Computed values

BEEF-vdW predicts that β-AuTi3 has a volume per atom of 16.8 Å3/atom. Experimentally, it has a volume of 16.54 Å³/atom (diffraction).

r2SCAN gives TaVN2 [Pmn21] a volume per atom of 11.9 Å3/atom.

r2SCAN gives cadmoindite (cadmium indium sulfide) an elastic constant C11 of 89.9 GPa, an elastic constant C12 of 65.2 GPa and an elastic constant C44 of 38.7 GPa. Measurements on it find a C11 of 121.5 GPa (spinel, 300 K, Brillouin scattering), a C12 of 24.6 GPa (spinel, 300 K, Brillouin scattering) and a C44 of 25.7 GPa (spinel, 300 K, Brillouin scattering).

HSE06 predicts that hafnium triselenide [Cmcm] has a calculated energy gap of 0.81 eV. In experiments on HfSe3 (P21/m), the band gap is 1.02 eV.

r2SCAN with HSE06's shift predicts that amorphous Ge16S84 (remark: a learned potential made the glass) has a refractive index at a wavelength of 1550 nm of 2.046.

r2SCAN gives Mo3WO12 [Cm] (at 2 GPa) a lowest zone-centre optic mode frequency (negative when imaginary) of -82.77 cm-1, a mean clamped-ion dielectric constant of 5.232 and a n_avg (long-wavelength limit, mean over directions) of 2.288.

r2SCAN with HSE06 band edges predicts that crystalline PtRu on an a-Al2O3 substrate (remark: a learned potential made the glass; doubtful) has a hole Schottky barrier of 3.274 eV.

HSE06+SOC gives holes in the valence band of Ag5PO4F2 [Amm2] a maximum S²σ/τ at 300 K of 17 ×10¹⁰ W/(m K² s), a maximum S²σ/τ at 600 K of 32 ×10¹⁰ W/(m K² s) and a maximum S²σ/τ at 900 K of 42 ×10¹⁰ W/(m K² s).